First-principles data

Cd2GeAs4 (Pnma) was studied in HSE06 + spin-orbit coupling, where its undoped electrical conductivity over relaxation time at 600 K equals 0.0061 ×10¹⁸ per Ω m s and its undoped electrical conductivity over relaxation time at 900 K equals 0.10 ×10¹⁸ per Ω m s.
Within r²SCAN + spin-orbit coupling, InMn2AgTe4 (I-42m) is found to have a MAE/V of -0.12 MJ/m³.
Pt6Cr2B (Fm-3m) was studied in r2SCAN meta-GGA, where its magnitude of the Cr spin magnetic moment with spin-orbit coupling equals 3.53 μB and its net spin moment with SOC equals 7.62 μB per formula unit.
MnZr3Hf3Sb2 (P-62m) was studied in r²SCAN + spin-orbit coupling, where its orbital contribution to the Zr magnetic moment with spins oriented along the c axis equals 0.001 μB and its μ_orb of Mn (spins ∥ [210]) equals -0.049 μB.
ZrTe2 (R-3m) (+1.2% [11-20] uniaxial strain) was studied in r²SCAN+D3(BJ), where its frequency of the lowest Γ-point optical mode (negative values denote imaginary frequencies) equals 102.1 cm⁻¹.
Within r²SCAN+rVV10, In2PbI8 (C2/m) is found to have a principal component of the electric field gradient at the lead site of -4.84 ×10²¹ V/m², an EFG asymmetry (Pb) of 0.80, a principal component of the electric field gradient at the indium site of -5.08 ×10²¹ V/m², an EFG asymmetry (In) of 0.60, a magnitude of CQ(In) of 94.8 MHz and a highest ν_NQR(In) of 15.3 MHz.
CuY2 (I4/mmm) was studied in r2SCAN meta-GGA, where its distance between the nearest yttrium and copper atoms equals 2.98 Å.
Cd2Li5N3 (R-3m) was studied in HSE06 hybrid DFT, where its calculated lowest direct bandgap equals 0.89 eV and its calculated band gap including spin-orbit coupling equals 0.63 eV.
Within r²SCAN+rVV10, SnAg2In2Sb (P4mm) is found to have an E_form of 0.0 eV/atom.
Within r2SCAN meta-GGA, the (110) facet of CaO2 (C2/c) (CaO termination above 2 O) is found to have an isotropic part of the surface stress tensor (positive for tension) of 0.6 N/m.
Experimentally, Ca2CuO3 (Immm) has a volume of 12.56 Å³/atom (diffraction). Ca2CuO3 (Immm) was studied in DFT-LDA, where its volume equals 12 Å³/atom.
KSrNb2O6F (Immm) was studied in r2SCAN meta-GGA, where its position of the strongest infrared absorption band equals 573 cm⁻¹, its highest infrared intensity among the vibrational modes equals 2431 km/mol, its ΣI_IR equals 12920 km/mol and its highest infrared-active longitudinal optical mode frequency equals 948 cm⁻¹.